Crystal, Space group, Case, lab value, Theory, Remark, Calculated smallest valence-to-conduction band gap at the same k-point [eV]
zinc-blende gallium phosphide, "F-43m, no. 216", -, "smallest direct gap = 2.78 eV (zincblende, 300 K, at zone centre)", PBE, -, 1.885
YLa3O6, "R-3, no. 148", -3% biaxial strain parallel to (0001), -, SCAN, -, 4.242
boron nitride (BN), "F-43m, no. 216", uniaxial strain ε = -2% along [110], "BN (hexagonal layered, P63/mmc): smallest direct gap = 6.36 eV (film, 300 K, photocurrent excitation spectroscopy)", HSE06, -, 10.27
WZ aluminum arsenide, -, -, AlAs (F-43m): smallest direct gap = 3.0 eV (298 K), RPBE+D3, -, 1.857
antifluorite sodium selenide, -, -, -, PBE0@PBE, -, 3.619
cubic zinc telluride, -, -, band gap = 2.2 eV (sphalerite), PBE, -, 1.339
stishovite (silica), -, -, "optical gap = 8.75 eV (single crystal, 290 K, optical absorption threshold)", GW (G₀W₀@PBE), -, 8.168
AsP, -, "sheet, -1.5% biaxial strain in its plane", -, rSCAN, -, 0.686
TiSi3O8, "P3m1, no. 156", +4.5% biaxial strain parallel to (10-10), -, optB88-vdW, -, 3.715
ZrHf2S6, "R-3, no. 148", +2.25% biaxial strain parallel to (0001), -, LDA, -, 1.393
rutile ZnF2, P42/mnm, +1% biaxial strain in the (001) plane, unstrained ZnF2 (P42/mnm): band gap = 7.0 eV, HSE06@PBE, -, 6.115
BiKO2, "R-3m, no. 166", under 5 GPa pressure, -, HSE06@PBE, -, 2.863
zinc-blende GaN, F-43m, "(110) surface, 6.4 Å film", "bulk GaN (zincblende, F-43m): band gap = 3.3 eV (direct)", LDA, -, 1.733
AlGa2PAs2, "I-4m2, no. 119", "(100) slab, 4.0 Å thick", -, PBE, -, 1.687
Cu2AlGaO4, P-3m1, -, -, SCAN, -, 2.368
SnSi2CGe2, "P3m1, no. 156", "(11-20) slab, 7.6 Å thick", -, PBEsol, doubtful: the gap is so narrow that the bands may be crossed or inverted, 0.096